Calculated properties

At the r²SCAN level, D019 ZrNi3 shows an E_form of -0.44 eV atom⁻¹.
According to r²SCAN, Ni3MoTe4 (P-43m) has an E_form of -0.18 eV atom⁻¹.
At the GGA-PBE level, Ba2Pt2Ge (Fdd2) shows an E_form of -0.78 eV atom⁻¹.
According to r²SCAN+D4, CuAuCl4 (P2/c) has an E_form of -0.56 eV atom⁻¹.
At the r²SCAN+U level, Ba6Ni2O9 (R-3) shows an E_form of -2.34 eV atom⁻¹.
According to r²SCAN+rVV10, BaAu2SiSe4 (I222) has an E_form of -0.84 eV atom⁻¹.
At the r²SCAN+rVV10 level, KScTe2 (R-3m) shows an E_form of -1.49 eV atom⁻¹.
At the r²SCAN+rVV10 level, Tl2Bi3O4Br3 (P4/mmm) shows an E_form of -1.22 eV atom⁻¹.
According to r²SCAN+rVV10, CsOsTeO6 (Imma) has an E_form of -1.40 eV atom⁻¹.
According to r²SCAN+rVV10, alpha-strontium cyanamide has an E_form of -1.01 eV atom⁻¹. In experiments on SrCN2 (phase not stated), the formation enthalpy is -72.5 kcal/mol, or -0.786 eV/atom (298 K).
At the r²SCAN+U level, sodium iron trifluoride (NaFeF3) (Cmcm) shows an E_form of -2.72 eV atom⁻¹.
At the r²SCAN+rVV10 level, orthorhombic cesium lead bromide shows an E_form of -1.48 eV atom⁻¹.
According to r²SCAN, Na3B4N5 (P-6) has an E_form of -0.91 eV atom⁻¹.
At the r²SCAN level, Ni3SnTe2 (P63/mmc) shows an E_form of -0.20 eV atom⁻¹.
According to r²SCAN, Ca2AuAs (Fm-3m) has an E_form of -1.09 eV atom⁻¹.
According to r²SCAN+D4, holmium oxychloride (HoOCl) (P4/nmm) has an E_form of -3.53 eV atom⁻¹. As measured, HoOCl (P4/nmm) has a formation enthalpy of -239.2 kcal/mol (298 K).
According to HSE, Zn3SeS2 (Pmn21) has an E_form of -0.93 eV atom⁻¹.
At the r²SCAN level, ZrTiC (R3m) shows an E_form of -0.74 eV atom⁻¹.
According to r²SCAN+rVV10, Cs3Te (I-42m) has an E_form of -0.85 eV atom⁻¹.
At the GGA-PBE level, MnRhAs (P4/nmm) shows an E_form of -0.27 eV atom⁻¹.
At the optB86b-vdW level, La3PtTeI2 (R3m) shows an E_form of -1.41 eV atom⁻¹.
At the r²SCAN level, Tl3VSe4 (I-43m) shows an E_form of -0.66 eV atom⁻¹.
At the GGA-PBE level, RhO2 (P42/mnm) shows an E_form of -0.73 eV atom⁻¹. In experiments on RhO2 (P42/mnm), the formation enthalpy is -245 kJ/mol (extrapolated from measurements at 850 to 1,050 K, at 298 K, from a solid-state electrochemical cell's emf).
According to r²SCAN+D4, SeOCl2 (P-1) has an E_form of -0.57 eV atom⁻¹.